Calculated properties

Calculations on Ca2N/ML HfSe2 with r2SCAN+rVV10 yield a rigid work of separation of 1.749 J m-2, a sheet-to-surface distance of 2.515 Å, a contact work function of 3.574 eV and a vacuum level change (sheet-covered minus bare surface) of 1.119 eV.

With r2SCAN, we obtain for Cu2InSc (P63/mmc, hexagonal) an unscreened Drude plasma energy of 4.27 eV, a lowest principal unscreened plasma frequency of 3.66 eV, a lowest volume plasmon energy E_p of 12.76 eV, a solar absorptance α_s (opaque) of 45 %, a daylight transmission at 10 nm thickness of 30 % and a hyperbolic bandwidth of 0.00 eV.

With r2SCAN, we obtain for a-B23Co62Mo6Zr9 (remark: a learned potential made the glass) a material density of 8.128 g/cm³ and a formation energy per atom of -0.061 eV per atom.

With r2SCAN, we obtain for FeInTa6 (Pm-3, cubic) an elastic constant C11 of 358 GPa, an elastic constant C12 of 98.5 GPa and an elastic constant C44 of 65.7 GPa.

With PBE0, we obtain for SnPbTe2 (P4/mmm) (remark: doubtful: it includes the strain energy of another functional's geometry) a formation energy referenced to the Fm-3m phases of PbTe and SnTe of 2.451 meV per atom.

Calculations on Hg3MgS3Te (P3m1, trigonal) with PET-OMat-S (machine-learned potential) (remark: without LO-TO splitting) yield a top zone-centre optical mode of 318 cm⁻¹.

With r2SCAN with HSE06 band edges, we obtain for the Al_Zr defect in Mg6O8Zr (Fm-3m, cubic) (remark: further charges may be stable; The perfect crystal gains by a distortion that a defect or a carrier set off in another calculation, so it is probably unstable at 0 K, and these numbers are for the undistorted form; Its formation energy is below zero at every Fermi level, so either the crystal takes up this defect in bulk, or a competing phase that would limit it isn't listed) a full width at half maximum of the emission band at 300 K for electron capture at charge 0 of 0.81 eV.

With r2SCAN + spin-orbit coupling, we obtain for Br5NbRb2S (I4mm, tetragonal) a VB spin splitting of 0.00 meV and a magnitude of the conduction-band spin splitting of 0.00 meV.

With r2SCAN+rVV10, we obtain for CaCl6InPu (P-31c, trigonal) a shortest Ca–Cl bond length of 2.73 Å, a shortest Pu–Cl bond length of 2.73 Å and a shortest In–Cl bond length of 3.14 Å.

Calculations on Cu2LaRh (Pmmn, orthorhombic) with r2SCAN yield a shear modulus of elasticity of 27.8 GPa, a Young modulus of 76.1 GPa, a transverse contraction ratio of 0.37, a D_calc of 8.60 g/cm³, a bulk modulus B of 93.6 GPa and a universal anisotropy factor A_U of 0.69.

Calculations on Ag2CaGa (Pnma, orthorhombic) with r2SCAN yield an average Bader volume of Ca of 14.5 Å³, an average Bader volume of Ag of 24.6 Å³ and an average Bader volume of Ga of 19.3 Å³.

Calculations on PdTaV (P21/m, monoclinic) (superlattice period 2 + 2) with AM05 yield a DOS near E_F (about ±0.4 eV) of 0.920 states/eV per atom.

With LDA, we obtain for Ag2BiCl4S2Sb (Amm2, orthorhombic) a cell volume per atom of 21.8 A^3/atom.

Calculations on AgO3Ru(0001) (R-3, rhombohedral) (Ag-terminated, with 3 O beneath, from the bulk band edges) with HSE06 yield a conduction band minimum below the vacuum level of 4.05 eV.

Calculations on Sc4Rh2Cu3 (C2/m) with r2SCAN yield a real part of the dielectric function at 633 nm of -3.8 and an ε″(633 nm) of 13.

Calculations on C40 Si2Ta(11-20) (P6422, hexagonal) (10.3 Å thick layer) with r2SCAN+SOC (remark: doubtful: it includes the strain energy of another functional's geometry) yield a γ_surf of 2.36 J m-2.

Calculations on the Co_Ge defect in As3Cd2Ge2P (C2, monoclinic) with r2SCAN+rVV10 with HSE06 band edges yield a zero-phonon line for hole capture in charge state -2 of 0.60 eV, a relaxation energy for hole capture in charge state -2 of 0.04 eV, an emission maximum assuming radiative hole capture by a center of charge -2 of 0.55 eV and a photoluminescence linewidth at 300 K for recombination of a valence-band hole with the defect in charge state -2 of 0.11 eV.

Calculations on Li3Sc(BO3)2 (P21/c) with SCAN yield a cell volume per atom of 9.5 A^3/atom. In the lab, it shows a volume of 9.69 Å³/atom (293 K, diffraction).

Calculations on Al2La3Si2 (Immm, orthorhombic) with r2SCAN yield a worst-axis resistivity scaling figure of merit ρ_0 × λ of 159 ×10⁻¹⁶ Ω m².

With r2SCAN, we obtain for Ca2Ge3InPt2 (Cm, monoclinic) an average Bader volume of Ca of 13.4 Å³, an average Bader volume of Pt of 24.8 Å³, an average Bader volume of In of 22.6 Å³ and an average Bader volume of Ge of 20.2 Å³.

With PBEsol, we obtain for NiPtSn8 (C222, orthorhombic) a cell volume per atom of 22.8 A^3/atom.

With r2SCAN, we obtain for NiRh5V6 (Immm, orthorhombic) a nickel electric field gradient (V_zz) of 0.42 ×10²¹ V/m², an asymmetry parameter of the electric field gradient at Ni of 0.15, an unsigned quadrupole coupling constant (QCC) of Ni of 1.65 MHz and a highest nuclear quadrupole resonance frequency of nickel of 0.830 MHz.

With r2SCAN, we obtain for Nd2AuZnSi2 (P-6m2) (at 4 GPa) a DOS near E_F (about ±0.2 eV) of 1.538 states/eV per atom, a spin polarization near the Fermi level of 93.13 % and a highest spin magnetic moment among all atomic sites of 3.084 μ_B.

Calculations on Hf2S2Se4Zr (Cm, monoclinic) with PET-MAD-S 1.6 (machine-learned potential) yield a bulk modulus of 44 GPa.